At the PBEsol level, In4 P1 Si1 (No. 164) shows a magnetic moment per atom of 0.0 Bohr magnetons per atom.
According to r2SCAN, In1 N1 Sc3 (No. 221) (constrained to the La₃InN lattice) has a density of electronic states g(E) within roughly 0.2 eV on either side of the Fermi level of 0.804 states/eV per atom, a free-carrier plasma energy averaged over all directions of 2.117 eV and a bulk resistivity × MFP, directional mean of 25.90 10⁻¹⁶ Ω m².
At the LDA level, CdCl2-type CdBr₂ (No. 166) (uniaxially strained by +4.5% along [112̄0], zero transverse strain) (remark: doubtful) shows a hole effective mass (harmonic mean over directions) of 1.140 m_0.
According to SevenNet-0 (machine-learned potential), Al1 Ba1 Ge1 H1 (No. 156) (-1.6% [0001] uniaxial strain) has a strain energy of 0.591 meV/atom and a tension-positive uniaxial stress of -0.542 GPa.
At the r²SCAN, for the best-conducting or the mean polarisation level, Na3 Sb1 Tl5 (No. 193) shows a lowest plasmon energy for the electric field along the most conductive direction or averaged over directions of 10.56 eV.
At the PBEsol level, Cd2STe (P-4m2) shows a hole effective mass (harmonic mean over directions) of 0.143 m_0, a shear modulus (VRH average) of 14.87 GPa, an E_Hill of 40.59 GPa, an elastic constant C11 of 77.06 GPa and an elastic constant C12 of 30.78 GPa.
At the r2SCAN level, N3 Nb1 P1 (No. 15) shows a magnetic moment per atom of 0.0 Bohr magnetons per atom.
According to r2SCAN, Au3 Ca2 (No. 139) has an α_sol (flat surface) of 39 %, a plasmonic quality factor −ε_1/ε_2 at 633 nm of 0.19, a reflectivity at 633 nm of 61 %, a daylight transmittance at a film thickness of 10 nm of 30 %, a reflectance difference between polarizations at 633 nm of 15 points and a principal plasma energy ratio ħω_p,mid/ħω_p,max of 1.
At the r2SCAN level, LaCrC2 (Cc) shows a magnetic moment per atom of 0.0 Bohr magnetons per atom.
At the PBEsol level, I4 K3 Li1 (No. 221) shows a density ρ of 3.304 g/cm^3, a ⟨d_NN⟩ of 3.411 Å, an a of 6.822 Å, a mean separation ⟨d⟩ between potassium and its 6 closest neighbors of 3.411 Å and a mean separation ⟨d⟩ between lithium and its 6 closest neighbors of 3.411 Å.
According to HSE06, hauerite (MnS2) (Pa-3) has a theoretical electronic band gap of 2.2 eV. In experiments on it, the band gap is 2.0 eV (approximate value quoted from Zhou et al.).
At the HSE06 level, Cl1 N1 Na2 O3 (No. 62) shows a theoretical electronic band gap of 5.3 eV.
According to r2SCAN, Co2 Ni1 Si6 (No. 164) has a volume of 13 Å³/atom.
At the LDA level, AlB2-type ScB2 (P6/mmm) shows an elastic-constant Debye temperature T_D of 1141 K. Experimentally, it has a Debye temperature of 790 K (AlB2 type, calorimetric, corrected value from low-temperature heat capacity).
At the MACE-MPA-0 (machine-learned potential) level, Ni3AgIn2 (P-6m2) shows a compression modulus of 91 GPa.
According to PBEsol, alpha-GeTe (No. 160) (-0.75% equibiaxial strain in (0001)) has a compression modulus of 45 GPa. Experimentally, unstrained GeTe (rhombohedral, R3m) has a bulk modulus of 38.7 GPa (ceramic, 300 K, derived from ultrasonic sound velocities).
According to HSE06, SmFeO3 (R3c) has a ΔH_f of -2.7 eV atom⁻¹. As measured, SmFeO3 (Pnma) has a formation enthalpy of -1367 kJ/mol (compiled experimental thermochemistry).
At the r²SCAN+rVV10 level, Ga3Si2HSe3 (P-3m1) shows a volume of 22 Å³/atom.
According to MACE-MPA-0 (machine-learned potential), Al1 Cu1 Ir1 (No. 47) has a ΔH_f of 0.2 eV atom⁻¹.
According to r²SCAN+rVV10, I1 In1 (No. 129) has a ΔH_f of -0.5 eV atom⁻¹. In the lab, I1 In1 (Cmcm) shows a formation enthalpy of -116.3 kJ/mol (298 K).
At the PBE+D3(BJ) level, a sheet of Mo1 Se1 Te1 (No. 186) (3 ML) shows an energy of cleavage of 0.7 J/m².
At the PBE level, the (110) facet of Ga1 P1 (3.9 Å slab) shows a conduction band minimum below the vacuum level of 3.7 eV. As measured, it has a surface electron affinity of 3.45 eV (single crystal, (110) face, cleaved surface, approximate preliminary value, photoemission).
According to r2SCAN, H4 Na1 Ti1 (No. 174) has a volume of 8 Å³/atom.
At the HSE06 level, Ge1 In1 Se1 (No. 166) shows a theoretical electronic band gap of 0.8 eV.
According to HSE06, Li15 N3 Te7 (No. 8) has a volume of 22 Å³/atom.
According to r²SCAN+U, Mn5 O8 (No. 148) has a density ρ of 4.83 g/cm^3 and a decomposition energy ΔE_d (compound minus competing phases) of 24 meV/atom. In experiments on Mn5 O8 (monoclinic, C2/m), the density is 4.85 g/cm³ (293 K).
At the HSE06 level, F6 Ra1 Th1 (No. 148) shows a theoretical smallest valence-to-conduction band separation at the same k-point of 9.05 eV.
According to PET-OMat-S (machine-learned potential), W5Ti3 (R32) has a softest optical mode frequency at q = 0 (negative if unstable) of 99.13 cm-1.
According to r²SCAN+rVV10, Ca3SbN (Pm-3m) has a volume of 23 Å³/atom. Measurements on Ca3SbN (Pm-3m) find a volume of 22.87 Å³/atom (diffraction).
At the r2SCAN level, body-centered tetragonal In (+2% [100] uniaxial strain) (remark: doubtful) shows a strain energy of -0.422 meV/atom.
At the r2SCAN level, zinc-blende GaN shows a volume of 11 Å³/atom. Measurements on GaN (P63mc) find a volume of 11.52 Å³/atom (diffraction).
According to r2SCAN, Ta4WGe3 (I4/mcm) has a ΔH_f of -0.3 eV atom⁻¹.